First-principles data

tetragonal LiGaO2 (lithium metagallate) (space group I41/amd, #141), same cell size and shape as LiInO2 by HSE06@PBE => computed minimum direct band gap 3.537 eV [measured: unstrained LiGaO2 (Pna21): band gap = 5.6 eV (powder, optical band gap)]
CdTe (cadmium(II) telluride), (001) in-plane biaxial strain of +1.5% by PBEsol => frequency of the lowest Γ-point optical mode (negative values denote imaginary frequencies) 137.7 cm-1, directionally averaged lattice thermal conductivity κL at 300 K 6.375 W/mK, 300 K lattice thermal conductivity (LTC) transverse to the c axis 6.426 W/mK, lattice thermal conductivity κL along c at 300 K 6.272 W/mK, average lattice thermal conductivity of the isotopically pure crystal at 300 K 6.516 W/mK [measured: unstrained CdTe (F-43m): thermal conductivity = 0.06 W/(cm K) (298 K, approximate value), thermal conductivity = 5.9 W/(m K) (300 K); unstrained CdTe (sphalerite, F-43m): thermal conductivity = 5.85 W/(m K) (300 K)]
CaCrB4 (space group Cmmm) by r2SCAN => highest magnetic moment on any atom 2.06 μ_B, magnetic polarization J 0.00 T, energetic preference for ferromagnetism over the lowest-lying alternative ordering -262 meV per magnetic atom
orthorhombic Y3Tc3Ga8 (space group Immm, #71) by r2SCAN, from the Fermi surface => average plasma frequency ωp 2.84 eV
hexagonal CsSiBO4 (space group P63mc, #186) by PBE => formation enthalpy -2.40 eV atom⁻¹
trigonal LiBaLaHf3O9 (space group P3m1, #156) by PBEsol => computed minimum direct band gap 3.650 eV
trigonal YScInN3 (space group P3m1, #156), shear strain of +2.4% between the [11-20] and [0001] directions by PBE => computed band gap 1.16 eV
(110) B1 baria surface, 7.8 Å thick layer by PBE => computed minimum direct band gap 1.767 eV [measured: bulk BaO (NaCl type, Fm-3m): smallest direct gap = 3.98 eV (single crystal, 2 K, direct gap at X point)]
Janus SnSSe, nanosheet, layer count 3 by PET-OMat-S+D3(BJ) (machine-learned potential) => energy of cleavage 0.36 J/m²
B2 AuZn (space group Pm-3m), -0.5% uniaxial strain along [111] by MACE-MPA-0 (machine-learned potential) => strain energy per atom 0.144 meV/atom, uniaxial stress (+ tensile, − compressive) -0.584 GPa
α-FASI (space group Amm2, #38) by r2SCAN => formation enthalpy -0.36 eV atom⁻¹
trigonal CaMg2Sb2 (space group P-3m1, #164) by LDA => computed band gap 0.78 eV